PET-OMAD-S (machine-learned potential) predicts that K2NaInF6 [Fm-3m] has an average volume per atom of 16 Å³ per atom.
DFT-r2SCAN predicts that AcBiO2Se [Cm] has an average volume per atom of 21 Å³ per atom.
DFT-r2SCAN predicts that CaIrGe$_{2}$ [#63] has an average volume per atom of 20 Å³ per atom.
PET-OMat-S (machine-learned potential) predicts that Hf2CN [R3m] has an average volume per atom of 15 Å³ per atom.
PET-OMAD-S (machine-learned potential) predicts that PdAuInSb [#156] has an average volume per atom of 21 Å³ per atom.
Experimentally, Li (Fm-3m) has a volume of 21.35 Å³/atom (diffraction). DFT-PBEsol gives Li [#225] an average volume per atom of 20 Å³ per atom.
DFT-r2SCAN gives Ti2TcCu [Fm-3m] an average volume per atom of 14 Å³ per atom.
DFT-r2SCAN predicts that Li$_{4}$Al$_{3}$Ge$_{3}$O$_{12}$I sodalite has an average volume per atom of 14 Å³ per atom.